DFT results

La2O3(01-11) [P-3m1] on top of TaON(100) [P21/c] was studied in r2SCAN+rVV10 with HSE06 band edges, where its VBO (La2O3 − TaON) equals -0.41 eV and its CBO (La2O3 − TaON) equals 1.78 eV.
Mg4Ag3 (space group R-3) was studied in DFT-r2SCAN, where its absorptive part of the interband relative permittivity at 3 eV equals 4.5 and its absorptive part of the interband relative permittivity at 5 eV equals 1.7.
TaTi2 (space group Cmmm) was studied in PET-OMat-S (machine-learned potential) (remark: without LO-TO splitting), where its maximum zone-center phonon frequency (no LO-TO splitting) equals 215 cm⁻¹.
Within r2SCAN+rVV10, C8N2F4 (space group P212121) is found to have a Bader volume averaged over C sites of 8.6 Å3, a Bader volume averaged over N sites of 22.2 Å3 and a Bader volume averaged over F sites of 15.2 Å3.
Within DFT-r2SCAN, Au6Zn12Sn (space group R-3m) is found to have an optical reflectivity R at 450 nm of 78 %, an optical reflectivity R at 550 nm of 79 %, an optical reflectivity R at 633 nm of 78 % and an optical reflectivity R at 650 nm of 78 %.
V2O3F (space group Amm2) was studied in DFT-HSE06, where its theoretical lowest direct bandgap equals 2.09 eV.
Within BEEF-vdW, PtAu (space group Pm-3m) is found to have a density of states N(E) averaged over approximately E_F ± 0.2 eV of 0.894 states/eV per atom and an average Fermi velocity of 3.951 10⁵ m/s.
Li7NbO6 (space group R3) was studied in DFT-r2SCAN, where its dE_g/dT at room temperature equals -0.84 meV/K, its energy gap shift due to zero-point motion equals -887 meV, its band gap renormalization at room temperature equals -1008 meV, its temperature-induced bandgap shift from 0 K to 300 K equals -121 meV and its average ion-clamped dielectric constant equals 3.40.
Within DFT-r2SCAN, YGaI (space group P-3m1) is found to have a density of states N(E) averaged over approximately E_F ± 0.2 eV of 0.201 states/eV per atom.
GaGe4V20S40 (space group I-4) was studied in DFT-r2SCAN, where its electron density-of-states effective mass equals 1.1 m_0, its conduction band effective density of states N_c at room temperature equals 3.1e+19 cm⁻³, its CB1–CB2 separation within the CBM spin channel equals 0.06 eV, its energy of the opposite-spin conduction band minimum above the CBM equals 0.06 eV, its effective mass of holes equals 18 m_0 and its valence-band density-of-states effective mass equals 7.7 m_0.
Within DFT-r2SCAN, Ag2Au3Al (space group Cmmm) is found to have a worst-axis resistivity scaling figure of merit ρ_0 × λ of 11.5 ×10⁻¹⁶ Ω m².
delafossite PdCoO2 (space group R-3m) (+2.4% biaxial strain in the (0001) plane) was studied in DFT-PBEsol, where its density of states N(E) averaged over approximately E_F ± 0.2 eV equals 0.179 states/eV per atom, its average Fermi velocity equals 4.863 10⁵ m/s, its E(ε) − E(0) equals 13.30 meV/atom and its direction-averaged in-plane stress σ_ip (positive for tension) equals 8.395 GPa.
SiGeC2 (space group P-4m2) was studied in DFT-r2SCAN, where its orientation-averaged phonon thermal conductivity at room temperature equals 237.7 W/mK, its lattice thermal conductivity perpendicular to the c axis at room temperature equals 256.0 W/mK and its κ_L along the c axis at room temperature equals 201.2 W/mK.
Within r2SCAN + SOC, Cs3La(N3)6 (space group P-1) is found to have a spin splitting of the valence band of 0.00 meV, a valence-band spin-splitting coefficient α of 0.00 eV Å, a spin-splitting energy ΔE (CB) of 0.00 meV and a spin-splitting parameter α of the conduction band of 0.00 eV Å.
Within DFT-PBEsol, YNbS4 (space group C2/c) (remark: doubtful: the gap is so narrow that the bands may be inverted) is found to have a hole effective mass (harmonic mean over directions) of 0.388 m_0.
Within r2SCAN+rVV10, YNpCl6 (space group C2) is found to have an average Bader charge of Y of 2.17 e, an average Bader charge of Np of 2.10 e and an average Bader charge of Cl of -0.71 e.
BaTe3O8 (space group C2/c) was studied in DFT-r2SCAN, where its EFG tensor eigenvalue V_zz for Ba equals 11.3 ×10²¹ V/m², its EFG asymmetry (Ba) equals 0.16, its absolute value of eQV_zz/h at the barium nucleus equals 64.6 MHz and its highest Ba NQR frequency equals 32.4 MHz.
LiNbO3-type FeScO3 was studied in r2SCAN+U, where its Fe phonon band center equals 246 cm⁻¹, its Sc phonon band center equals 279 cm⁻¹ and its O phonon band center equals 429 cm⁻¹.
Within rVV10, PdS2Cl6 (space group P-1) is found to have a wavenumber of the lowest-lying optical phonon at the Brillouin zone centre (negative if imaginary) of 56.52 cm⁻¹.
Within DFT-r2SCAN, zinc orthotitanate (space group P4322) is found to have a V/N of 10.8 Å³/atom. Measurements on Zn2TiO4 (P4322) find a volume of 10.81 Å³/atom (diffraction).
bcc niobium ((110) biaxial strain, ε = -0.8%) was studied in DFT-r2SCAN, where its V/N equals 17.9 Å³/atom. In the lab, unstrained Nb (Im-3m) shows a volume of 18.07 Å³/atom (diffraction).
Within DFT-r2SCAN, Sc2InAl5 (space group Amm2) is found to have a Sc 3d orbital occupancy per atom of 2.1, a DOS-weighted average of E − E_F over occupied Sc 3d states of -2.03 eV, an In 5s orbital occupancy per atom of 1.0, a DOS-weighted average of E − E_F over occupied In 5s states of -6.39 eV, an In 5p orbital occupancy per atom of 2.2 and a DOS-weighted average of E − E_F over occupied In 5p states of -3.91 eV.
Within r2SCAN+rVV10 shifted to the HSE06 gap, Au3InTiTe4 (space group P-43m) is found to have a refractive index n (λ → ∞) of 3.49, an ε_∞ of 12.1, a 589 nm refractive index of 5.18, a threshold energy for direct absorption of 1 per micrometer of 1.77 eV, a theoretical absorption threshold measured from the band-gap energy of 0.15 eV and a threshold energy for direct absorption of 10 per micrometer of 1.82 eV.
Within DFT-r2SCAN, YScAl2N4 (space group I-4m2) is found to have a hole effective mass (harmonic mean over directions) of 0.442 m_0.